Simulation summary

r²SCAN run on Cu2CoSnS4 (I-42m) finished: vibrational entropy (50 K) = 28.0 J/(mol K), vibrational entropy (100 K) = 82.4 J/(mol K), vibrational entropy (200 K) = 177.6 J/(mol K), vibrational entropy (298 K) = 246.4 J/(mol K), vibrational entropy (600 K) = 378.4 J/(mol K), vibrational entropy (1000 K) = 479.2 J/(mol K)
r²SCAN+rVV10 run on amorphous Hf67Ti25Ta8 oxide (remark: a learned potential made the glass) finished: vibrational entropy at 300 K = 2.35 k_B per atom, zero-point energy = 70.0 meV/atom
r²SCAN run on Fe2Rh3Pd3 (No. 47) finished: energy above hull = 59 meV/atom, cohesive energy = 4.83 eV/atom, states at Fermi level = 0.77 per eV per atom, unenhanced Sommerfeld coefficient = 14.56 mJ/(mol K²), density = 11.01 g/cm³
PBEsol+DMFT run on ScCoC2 (No. 38) finished: electronic heat capacity coefficient γ = 4.780 mJ/(mol K²)
r²SCAN run on Ba2Ca3Ag2 (No. 12) finished: energy above hull = 31 meV/atom, cohesive energy = 2.46 eV/atom, states at Fermi level = 0.74 per eV per atom, unenhanced Sommerfeld coefficient = 12.25 mJ/(mol K²), density = 3.73 g/cm³
r²SCAN+rVV10 run on AgMg2InSe4 (No. 8) finished: vibrational entropy (50 K) = 59.2 J/(mol K), vibrational entropy (100 K) = 130.4 J/(mol K), vibrational entropy (200 K) = 238.4 J/(mol K), vibrational entropy (298 K) = 311.2 J/(mol K), vibrational entropy (600 K) = 446.4 J/(mol K), vibrational entropy (1000 K) = 547.2 J/(mol K)
r²SCAN run on YRuIn (P-62m) finished: energy above hull = 67 meV/atom, cohesive energy = 4.67 eV/atom, states at Fermi level = 0.84 per eV per atom, unenhanced Sommerfeld coefficient = 5.91 mJ/(mol K²), density = 8.00 g/cm³
r²SCAN run on Ni5Pt6Zn (No. 71) finished: energy above hull = 8 meV/atom, cohesive energy = 5.11 eV/atom, states at Fermi level = 0.80 per eV per atom, unenhanced Sommerfeld coefficient = 22.7 mJ/(mol K²), density = 15.91 g/cm³, formation energy with spin-orbit coupling = -0.195 eV/atom
r²SCAN run on Y4RhZn2Al (No. 166) finished: energy above hull = 28 meV/atom, cohesive energy = 4.09 eV/atom, states at Fermi level = 0.54 per eV per atom, unenhanced Sommerfeld coefficient = 10.24 mJ/(mol K²), density = 5.80 g/cm³
r²SCAN, harmonic, at constant volume run on InAlO3 (No. 62) finished: harmonic heat capacity at 298 K by r2SCAN = 90.0 J/(mol K)
r²SCAN run on ZrPS (No. 71) finished: energy above hull = 0.0 meV/atom, cohesive energy = 5.48 eV/atom, states at Fermi level = 0.17 per eV per atom, unenhanced Sommerfeld coefficient = 1.20 mJ/(mol K²), density = 4.70 g/cm³
r²SCAN run on RaCdGe (No. 194) finished: energy above hull = 0.0 meV/atom, cohesive energy = 2.62 eV/atom, states at Fermi level = 0.10 per eV per atom, unenhanced Sommerfeld coefficient = 0.69 mJ/(mol K²), density = 6.97 g/cm³, formation energy with spin-orbit coupling = -0.487 eV/atom
r²SCAN run on Pt2AgB (No. 166) finished: energy above hull = 90 meV/atom, cohesive energy = 5.23 eV/atom, states at Fermi level = 0.25 per eV per atom, unenhanced Sommerfeld coefficient = 2.36 mJ/(mol K²), density = 14.68 g/cm³, formation energy with spin-orbit coupling = -0.092 eV/atom
PET-OMAD-S (machine-learned potential) run on In2Te5 (No. 87) finished: lowest optical phonon at the zone centre (negative if imaginary) = 38.45 cm⁻¹, mean linear thermal expansion coefficient at 300 K = 15.04 10⁻⁶/K, thermal expansion coefficient across the c axis at 300 K = 9.554 10⁻⁶/K, thermal expansion coefficient along the c axis at 300 K = 26.01 10⁻⁶/K, mean Grüneisen parameter at 300 K = 0.844, heat capacity at constant pressure at 300 K = 172.62 J/(mol K)
r²SCAN run on L12 ScPt3 finished: energy above hull = 0.0 meV/atom, cohesive energy = 6.39 eV/atom, states at Fermi level = 0.73 per eV per atom, unenhanced Sommerfeld coefficient = 6.92 mJ/(mol K²), density = 16.63 g/cm³, formation energy with spin-orbit coupling = -1.087 eV/atom [measured: formation enthalpy -380 kJ/mol]
r²SCAN run on PtAl with Ga on 6 of 12 Al sites finished: volume change on forming from the elements = -10.6 %, heat of formation = -0.892 eV/atom, energy above competing phases = 0.00036 eV/atom
r²SCAN run on Dy6Ni2Ga (No. 71) finished: energy above hull = 4 meV/atom, states at Fermi level = 0.82 per eV per atom, unenhanced Sommerfeld coefficient = 17.37 mJ/(mol K²), density = 8.88 g/cm³
r²SCAN run on Ca8Ga3 (No. 2) finished: energy above hull = 12 meV/atom, cohesive energy = 2.63 eV/atom, states at Fermi level = 0.19 per eV per atom, unenhanced Sommerfeld coefficient = 5.1 mJ/(mol K²), density = 2.62 g/cm³
r²SCAN run on Fe5Pt6Al (Cmmm) finished: energy above hull = 6 meV/atom, cohesive energy = 5.55 eV/atom, states at Fermi level = 0.53 per eV per atom, unenhanced Sommerfeld coefficient = 14.9 mJ/(mol K²), density = 14.62 g/cm³, formation energy with spin-orbit coupling = -0.446 eV/atom
r²SCAN run on Y2CoIn (No. 123) finished: energy above hull = 25 meV/atom, cohesive energy = 4.24 eV/atom, states at Fermi level = 0.45 per eV per atom, unenhanced Sommerfeld coefficient = 4.24 mJ/(mol K²), density = 6.29 g/cm³
r²SCAN run on ScMn10Si2 (No. 63) finished: energy above hull = 49 meV/atom, cohesive energy = 3.71 eV/atom, states at Fermi level = 0.74 per eV per atom, unenhanced Sommerfeld coefficient = 22.9 mJ/(mol K²), density = 5.91 g/cm³
r²SCAN run on AgIn2(s) finished: volume change on forming from the elements = -3.84 %, heat of formation = -12.63 kJ/mol, energy above competing phases = -4.83 kJ/mol
PBEsol+DMFT run on Pd2S (No. 194) finished: electronic heat capacity coefficient γ = 4.761 mJ/(mol K²)
r²SCAN+rVV10 run on a-InSnGaOx (In:Sn:Ga = 54:32:14) (remark: a learned potential made the glass) finished: vibrational entropy at 300 K = 2.53 k_B per atom, zero-point energy = 64.7 meV/atom
PBEsol+DMFT run on VSn3S7Te (No. 156) finished: electronic heat capacity coefficient γ = 68.34 mJ/(mol K²)
r²SCAN+rVV10 run on a-Se0.55Ge0.32As0.13 (remark: a learned potential made the glass) finished: vibrational entropy at 300 K = 4.77 k_B per atom, zero-point energy = 27.8 meV/atom
r²SCAN run on CoRh4Pt (No. 123) finished: energy above hull = 61 meV/atom, cohesive energy = 5.35 eV/atom, states at Fermi level = 1.41 per eV per atom, unenhanced Sommerfeld coefficient = 19.98 mJ/(mol K²), density = 13.51 g/cm³, formation energy with spin-orbit coupling = 0.013 eV/atom
r²SCAN run on TaNi2 (I4/mmm) finished: energy above hull = 4 meV/atom, cohesive energy = 6.07 eV/atom, states at Fermi level = 0.39 per eV per atom, unenhanced Sommerfeld coefficient = 2.76 mJ/(mol K²), density = 12.8 g/cm³, formation energy with spin-orbit coupling = -0.325 eV/atom
r²SCAN+rVV10 run on KPdNpTe3 (No. 11) finished: cohesive energy = 3.94 eV/atom, states at Fermi level = 0.34 per eV per atom, unenhanced Sommerfeld coefficient = 4.86 mJ/(mol K²), density = 6.42 g/cm³, formation energy with spin-orbit coupling = -0.953 eV/atom
r²SCAN run on Y2Rh4Ga3Ge (P-4m2) finished: energy above hull = 45 meV/atom, cohesive energy = 5.11 eV/atom, states at Fermi level = 0.51 per eV per atom, unenhanced Sommerfeld coefficient = 12.1 mJ/(mol K²), density = 8.16 g/cm³
PBEsol+DMFT run on HfMoZrCN2 (No. 63), pressure: 16 GPa finished: electronic heat capacity coefficient γ = 9.900 mJ/(mol K²)
r²SCAN run on LaIn(AsO4)2 (No. 82) finished: vibrational entropy (50 K) = 18 J/(mol K), vibrational entropy (100 K) = 65 J/(mol K), vibrational entropy (200 K) = 160 J/(mol K), vibrational entropy (298 K) = 239 J/(mol K), vibrational entropy (600 K) = 415 J/(mol K), vibrational entropy (1000 K) = 559 J/(mol K)